formula	space group	system	theory	remark	result	experimental value
A-site-ordered perovskite BaLaCo2O6	P4/mmm	-	r2SCAN	-	ΔH_f -2.22 eV per atom	-
ordered Hf0.5Zr0.5O2	Pc	Al_Hf–Si_Hf pair, long-range-ordered alloy	HSE06	the host may rearrange around Al_Hf–Si_Hf(+2); the host may rearrange around Al_Hf(+1)	binding energy of the complex for Fermi level at the host's own trapped hole's level (isolated defects minus complex) 0.63 eV	-
CdI2-type silicon disulfide	-	uniaxially strained by +2.25% along [11-20]	optB88-vdW	-	frequency of the lowest Γ-point optical mode (negative values denote imaginary frequencies) 228.4 cm⁻¹	-
In3GaPSb3	Amm2	-	rev-vdW-DF2	doubtful: it includes the strain energy of another functional's geometry	ΔH_f -0.04 eV per atom	-
CeNiIn4	Cmcm	-	r2SCAN	-	In 5s electron count per atom (filled states) 1.1; mean energy of the filled indium 5s states measured from the Fermi level -5.67 eV; In 5p electron count per atom (filled states) 2.0; mean energy of the filled indium 5p states measured from the Fermi level -3.12 eV	-
clinopyroxene magnesium metagermanate	C2/c	V_Ge defect, at the chemical potential limit most favorable to the defect	r²SCAN with HSE06 band edges	further charges may be stable	defect formation enthalpy with the Fermi energy at midgap 5.54 eV	-
Pd5ZnP	P4/mmm	-	r2SCAN	-	ε_2^inter(0.5 eV) 37; ε_2^inter(0.75 eV) 29; ε_2^inter(1 eV) 34; ε_2^inter(1.25 eV) 33; ε_2^inter(1.5 eV) 30; ε_2^inter(2 eV) 24	-
D022 Pd3In	-	-	LDA	doubtful: the average over energy may be far from the value at the Fermi level itself, and can even change the other way	N(E) within ~0.4 eV of E_F 0.554 states/eV per atom	-
non-crystalline silicon zirconium oxide (Zr/(Si+Zr) = 0.11)	-	-	r²SCAN+rVV10	a learned potential made the glass; the cells have voids	Born effective charge averaged over O atoms -1.70 e; Born effective charge averaged over Si atoms 3.30 e; Born effective charge averaged over Zr atoms 4.13 e	-
CaMnNbN3	Cc	-	r2SCAN	-	maximum altermagnetic spin splitting 0.26 eV; average altermagnetic spin splitting 0.071 eV; altermagnetic (AM) stabilisation energy ΔE = min(E_non-AM) − min(E_AM) 0.0 meV per magnetic atom	-
non-crystalline silicon strontium aluminum oxynitride (Si0.57Sr0.35Al0.08O0.873N0.491)	-	-	r²SCAN+rVV10	a learned potential made the glass	mass density (ρ) 3.48 g/cm³	-
C2H10N2S4W	P212121	-	r²SCAN+rVV10	-	E_above_hull 51 meV per atom; E_coh per atom 3.99 eV per atom; calculated density 2.67 g/cm³; formation energy per atom including spin-orbit coupling -0.352 eV per atom	-
alpha-SnS	Pnma	-0.75% biaxial strain in the (001) plane	r2SCAN	-	average volume per atom 25.4 Å³/atom	unstrained SnS (Pnma): volume 24.54 Å³/atom (diffraction)
CaTcO4Br	C2/m	-	r2SCAN	-	average volume per atom 23.3 Å³/atom	-
RbNiH3	P63/mmc	-	r2SCAN	-	Rb 4p electron count per atom (filled states) 6.0; DOS-weighted average of E − E_VBM over occupied Rb 4p states -11.80 eV; Ni 3d electron count per atom (filled states) 8.8; DOS-weighted average of E − E_VBM over occupied Ni 3d states -1.99 eV; H 1s electron count per atom (filled states) 1.4; DOS-weighted average of E − E_VBM over occupied H 1s states -4.49 eV	-
Sr6YSc(BO3)6	R-3	-	r2SCAN	-	E_above_hull 0.0 meV per atom; E_coh per atom 6.54 eV per atom; calculated density 4.19 g/cm³	-
TlSe-type thallium indium diselenide	-	hole carriers	r²SCAN+SOC	The undoped crystal's own electrons and holes change the coefficient by 10 μV/K or more up to 10¹⁸ per cm³ at 900 K, and the second set's often at heavier doping and lower temperature too. Those values hang on the gap, and on giving electrons and holes the same relaxation time. r2SCAN usually makes a gap too narrow. HSE06 gives these bands a gap of 0.89 eV	Seebeck coefficient at 600 K and a carrier concentration of 1e+18 cm⁻³ 509 μV/K; Seebeck coefficient at 600 K and a carrier concentration of 1e+19 cm⁻³ 314 μV/K; Seebeck coefficient at 600 K and a carrier concentration of 1e+20 cm⁻³ 135 μV/K; Seebeck coefficient at 600 K and a carrier concentration of 1e+21 cm⁻³ 35 μV/K	-
Hf2AsPS2	Imm2	-	r2SCAN	-	ratio of absorption cross-section to particle volume for a small sphere suspended in water at wavelengths of 400 to 700 nm 6.9 μm²/μm³; ratio of absorption cross-section to particle volume for a small sphere suspended in water at wavelengths of 700 to 1350 nm 6.2 μm²/μm³	-
ScRhIr2B2	Cmmm	-	r2SCAN	-	calculated bandgap 0.00 eV	-
SrRhCu2	R3m	-	r2SCAN	-	CIELAB lightness L* 76; a* (CIELAB colour) -2; b* coordinate in CIELAB colour space -1; metric chroma C*_ab 2	-
Ca2LaSbO6	P21/c	hole carriers	r²SCAN+SOC	-	Seebeck coefficient at 300 K and a carrier concentration of 1e+18 cm⁻³ 645 μV/K; Seebeck coefficient at 300 K and a carrier concentration of 1e+19 cm⁻³ 448 μV/K; Seebeck coefficient at 300 K and a carrier concentration of 1e+20 cm⁻³ 261 μV/K; Seebeck coefficient at 300 K and a carrier concentration of 1e+21 cm⁻³ 117 μV/K	-
CsTaCl2F4	P42/mcm	-	r2SCAN	-	CBM effective mass 16.00 m_0	-
Cr4Al3	I4/mmm	-	r2SCAN	-	ΔH_f -0.12 eV per atom	-
walstromite (BaCa2Si3O9)	-	Li_Ca defect, crystallographic site 2i, (x, y, z) = (0.27, 0.22, 0.49)	r²SCAN with HSE06 band edges	further charges may be stable	ZPL of the conduction-band-to-defect transition (initial charge state 0) 4.80 eV; relaxation energy for electron capture in charge state 0 1.46 eV; mean phonon energy ħω for electron capture at q = 0 72 meV; lower bound on the Huang–Rhys factor S for electron capture in charge state 0 20.4; configuration-coordinate crossing-point barrier for electron capture by the 0 charge state 1.91 eV; PL peak position for radiative electron capture by the 0 charge state 3.34 eV	-